Simulation summary

Within r2SCAN meta-GGA, orthorhombic germanium oxide (GeO2) [Ima2] (under uniaxial strain of -2% in the [100] direction) is found to have a wavenumber of the lowest-lying optical phonon at the Brillouin zone centre (negative if imaginary) of 72.62 cm-1, a one-third of the trace of the high-frequency dielectric tensor of 2.289 and a polarization-averaged long-wavelength refractive index of 1.513. In the lab, unstrained GeO2 (P42/mnm) shows an electronic permittivity of 4.1 (in the basal plane). In the lab, unstrained GeO2 (amorphous) shows a refractive index of 1.608 (at 589 nm, 293 K). RbCsCaH4 [I4mm] was studied in BLYP, where its wavenumber of the lowest-lying optical phonon at the Brillouin zone centre (negative if imaginary) equals 51.50 cm-1. TeAsBr [P3m1] was studied in DFT-LDA, where its wavenumber of the lowest-lying optical phonon at the Brillouin zone centre (negative if imaginary) equals 86.56 cm-1. Within HISS, vacancy-ordered double perovskite cesium hexachlorohafnate is found to have a wavenumber of the lowest-lying optical phonon at the Brillouin zone centre (negative if imaginary) of 37.69 cm-1.